monoclinic Ba4CdZnP4 (P2_1)
functional: r2SCAN+rVV10
mass density: 4.81 g/cm3
E_compound − E_competing phases: 25 meV per atom
E_coh: 3.69 eV per atom

cubic boron arsenide
functional: DD-r2SCANH with spin-orbit coupling
calculated bandgap energy: 1.81 eV
experiment: band gap = 1.82 eV (cubic (zinc blende), single crystal, 300 K, UV-visible absorption)

hexagonal Cs3Al2F9 (P-6m2)
functional: r²SCAN
mass density: 2.05 g/cm3
E_compound − E_competing phases: 42 meV per atom
E_coh: 4.75 eV per atom

orthorhombic Cs4TaS4Cl (Pmc2_1)
functional: r²SCAN
cell volume per atom: 41.7 Å³/atom

orthorhombic TlSr2NiO5 (Ima2)
functional: r2SCAN+U
calculated minimum direct band gap: 0.07 eV

monoclinic Sr2RhNbO6 (P2_1/m)
functional: r²SCAN
mass density: 6.18 g/cm3
E_compound − E_competing phases: 26 meV per atom
E_coh: 5.91 eV per atom

TaIrTe4 (Pmn21)
functional: r2SCAN+rVV10
mass density: 9.15 g/cm3
E_compound − E_competing phases: -35 meV per atom
E_coh: 4.74 eV per atom
N(E_F): 0.15 per eV per atom

nantokite (copper(I) chloride)
functional: LDA
hole eff. mass (directional harmonic avg.): 0.650 mₑ
experiment: hole mass = 2 m_e (experimental value from a literature table)

Cs2PdI2Cl4 (I4/mmm)
functional: PBE
cell volume per atom: 35.2 Å³/atom
experiment: volume = 33.15 Å³/atom (diffraction)

monoclinic SrMg2Br6 (C2/m)
functional: HSE06+D3
calculated minimum direct band gap: 5.39 eV
mass density: 3.97 g/cm3

cubic sodium oxide (Fm-3m), -3% strain applied along the [001] axis
functional: PBEsol
remark: without LO-TO splitting
highest phonon wavenumber at q = 0 (without LO–TO splitting): 296 cm-1

β-zirconium nitride iodide
functional: r2SCAN+D4
calculated bandgap energy: 0.99 eV